At the HSE06 level, interstitial Zn in amorphous ZrO2 (remark: this method missed its lab check; a learned potential made the glass) shows a SD of vertical charge transition level from E$_{VBM}$ across defect sites (q: +1 → +2) of 0.23 eV, a SD of vertical charge transition level from E$_{VBM}$ across defect sites (q: +1 → 0) of 0.24 eV and a SD of vertical charge transition level from E$_{VBM}$ across defect sites (q: 0 → +1) of 0.22 eV.
At the r²SCAN level, SnInZn$_2$Rh$_4$ (#123) shows an electronic density of states N(E$_F$) with SO coupling of 0.16 per eV per atom.
According to PBE0, a defect pair of In replacing Ga and C replacing O (In$_{\mathrm{Ga}}$–C$_{\mathrm{O}}$) in beta-gallium sesquioxide (#12) has a (0/−1) defect level above the top of the valence band of 4.12 eV and a (−1/−2) defect level above the top of the valence band of 4.17 eV.
According to r²SCAN+SOC, kermesite (Sb2OS2) (P-1) has a largest principal value of the undoped σ/τ tensor at 900 K of 0.0032 ×10¹⁸ per Ω m s, an undoped electrical conductivity over relaxation time along the second principal axis at 900 K of 0.00062 ×10¹⁸ per Ω m s and an undoped electrical conductivity over relaxation time along the third principal axis at 900 K of 9.8e-05 ×10¹⁸ per Ω m s.
According to r²SCAN+U, KFe$_3$H$_2$As$_4$O$_{16}$ (#15) has a per-atom electron population of the occupied As(4s) states of 0.5, a barycentre of the filled part of the As 4s band referenced to the valence band edge E$_v$ of -8.69 eV, a per-atom electron population of the occupied As(4p) states of 1.2, a barycentre of the filled part of the As 4p band referenced to the valence band edge E$_v$ of -4.72 eV, a per-atom electron population of the occupied O(2p) states of 5.0 and a barycentre of the filled part of the O 2p band referenced to the valence band edge E$_v$ of -2.53 eV.
At the r²SCAN level, HT-clinoenstatite magnesium metasilicate shows a single-crystal elastic constant C11 of 205 GPa, a single-crystal elastic constant C12 of 82.3 GPa, a single-crystal elastic constant C13 of 91.5 GPa, a single-crystal elastic constant C22 of 169 GPa, a single-crystal elastic constant C23 of 72.0 GPa and a single-crystal elastic constant C33 of 229 GPa.
At the r²SCAN+rVV10 level, K$_2$CaZr(C$_2$O$_4$)$_4$·8H$_2$O (100) (#82) (terminated by O over O (out of 3 O), C, a half-occupied layer of H, C, 2 O (out of 3 O), O, 2 H, 2 O and O) shows a height of occupied surface states above the valence-band maximum (VBM) of 0.86 eV, an unoccupied surface-state position below the conduction band edge of 0.11 eV and a mean of the two principal surface stresses (tension positive) of 0.1 N/m.
At the r²SCAN level, alpha-ytterbium(II) hydride shows an a-axis lattice thermal conductivity at 300 K (r2SCAN, phonon BTE) of 9.35 W/(m·K), a lattice thermal conductivity along the b axis at 300 K (BTE, r2SCAN) of 10.41 W/(m·K), a lattice thermal conductivity κ$_L$ in the c direction at 300 K from the phonon BTE with the r2SCAN functional of 8.87 W/(m·K), a r2SCAN BTE mean free path Λ$_{50}$ at 50% thermal conductivity accumulation at 300 K of 32.4 nm, an average LTC at 300 K excluding isotope scattering, from r2SCAN Boltzmann transport calculations of 9.94 W/(m·K) and a Γ$_{4ph}$/Γ$_{total}$ of heat-carrying phonons at 300 K (r2SCAN, BTE) of 10.0 %.
According to r²SCAN with HSE06 band edges, N on O's site in SrZr4(PO4)6 (R-3) (site 18f at 0.0 0.18 0.09) has a PL FWHM (300 K, electron capture, initial charge 0) of 0.88 eV.
At the SevenNet-l3i5 (machine-learned potential) level, Ti$_4$CN$_3$ (#38) shows a Voigt–Reuss–Hill shear modulus of 123.2 GPa, a Young's modulus E in the Hill approximation of 318.2 GPa, a ν$_H$ of 0.292, a longitudinal sound velocity v$_l$ (polycrystalline) of 9.175 km s⁻¹, a polycrystalline shear wave velocity of 4.973 km s⁻¹ and a Θ$_D$ (elastic) of 761.0 K.
According to r²SCAN, Cu$_3$NiLa$_3$ (#44) has a N(E$_F$) of 0.79 per eV per atom.
At the PBEsol level, Ni$_7$FeVZr$_7$As$_8$ (#6) shows a theoretical band gap E$_g$ of 0.00 eV.
According to PBEsol, monoclinic Bi1 Ir2 Sb1 Se2 (P2₁) has a mean atomic volume of 20.3 Å³ per atom.
According to r²SCAN, Fe3Co5 (P4/mmm) has a plasma energy of 7.13 eV, a root-mean-square Fermi velocity of 5.45 ×10⁵ m/s, a bulk resistivity × electron mean free path of 7.34 ×10⁻¹⁶ Ω m², a min. plasma freq. of 7.09 eV, a maximum plasma frequency of 7.22 eV and a best-axis ρλ of 6.64 ×10⁻¹⁶ Ω m².
According to r²SCAN, manganese mononitride (#2) has an elastic shear modulus of 70.6 GPa, a Young modulus of 173 GPa, a Poisson's ratio ν of 0.22, a density ρ of 5.06 g/cm^3, a bulk modulus B of 80.6 GPa and a universal anisotropic index of 6.7. Experiment gives MnN (I4/mmm) a bulk modulus of 173 GPa (powder, X-ray diffraction in a diamond anvil cell).
According to r²SCAN+rVV10, MnYRbSe$_3$ (#63) has an average partial charge on rubidium by Bader partitioning of 0.82 e, an average partial charge on yttrium by Bader partitioning of 1.95 e, an average partial charge on manganese by Bader partitioning of 1.02 e and an average partial charge on selenium by Bader partitioning of -1.26 e.
At the r²SCAN level, Ir$_2$Ni (001) (#71) (terminated by a half-occupied layer of Ni over Ir) shows a work function φ of 4.90 eV.
According to r²SCAN, Hf2CuZn6 (P-3m1) has a single-crystal elastic constant C11 of 178 GPa, a single-crystal elastic constant C12 of 83.9 GPa, a single-crystal elastic constant C13 of 99.0 GPa, a single-crystal elastic constant C33 of 135 GPa, a single-crystal elastic constant C44 of 38.0 GPa and a single-crystal elastic constant C14 of 28.5 GPa.
At the HSE06 level, L12 Pd$_3$Cr (#221) ((001) biaxial strain, ε$_∥$ = +1.6%, ε$_⊥$ = 0) shows a near-Fermi-level density of states (DOS, window half-width ≈ 0.4 eV) of 0.724 states/eV per atom, a spin polarisation near the Fermi level of -21.04 % and a maximum site-projected spin moment of 3.927 μB.
According to r²SCAN, Zn$_4$PtRh$_3$ (#166) has an average partial charge on rhodium by Bader partitioning of -0.44 e, an average partial charge on platinum by Bader partitioning of -0.79 e and an average partial charge on zinc by Bader partitioning of 0.53 e.
According to r²SCAN, Ba$_2$CO$_3$F$_2$ (#60) has an elastic shear modulus of 23.6 GPa, a Young modulus of 62.6 GPa, a Poisson's ratio ν of 0.32, a density ρ of 4.82 g/cm^3, a bulk modulus B of 57.0 GPa and a universal anisotropic index of 0.33.
At the r²SCAN+U shifted to the HSE06 gap level, Na2CdNiF6 (P21/c) shows a n$_∞$ of 1.48, an ion-clamped dielectric constant of 2.18, an index of refraction at 589 nm of 1.49, a long-wavelength birefringence of 0.002, an optical anisotropy Δn (589 nm) of 0.002 and an Abbe no. of 68.
According to HSE06, Pt$_2$VS$_3$Se$_3$ (#8) has a maximum site-projected spin moment of 1.272 μB.
At the r²SCAN+rVV10 level, BiGdTe$_3$ (#160) shows an effective mass of holes in the a–b plane of 0.67 m_e and a m$_h$* along c of 0.61 m_e.